DFT results

Compound, Symmetry, Case, experiment, Functional, Remark, Volume [Å³ per atom]
tetragonal Nb5Mo4Pd, No. 123, -, -, r2SCAN, -, 17
HgTi2O5, Cmcm, -, -, HSE06, -, 15
Ag3Zn7Ga, P3m1, -, -, r2SCAN, -, 16
monoclinic Sb6TeSe3, No. 6, +3.6% biaxial strain in the (100) plane, -, CHGNet 0.3.0 (machine-learned potential), -, 32
monoclinic BaSiO3, No. 14, -, -, r2SCAN, -, 15
monoclinic NaLiCuH3, No. 11, -, -, r2SCAN, -, 11
tetragonal Ru2CoAl4, No. 123, -, -, r2SCAN, -, 14
LaY2NC2, P-3m1, +2% biaxial strain in the (0001) plane, -, PBEsol, -, 17
tetragonal SiS2, -, at 1.5 GPa, SiS2 (I-42d) at ambient pressure: volume 21.34 Å³/atom (diffraction), r2SCAN, -, 21
rhombohedral CaPd2Au, No. 166, -, -, r2SCAN, -, 19
rhombohedral MnFe2Al4, No. 166, at 10 GPa, -, PBEsol, doubtful, 12
tetragonal MgSn4, No. 139, -, -, r2SCAN, -, 29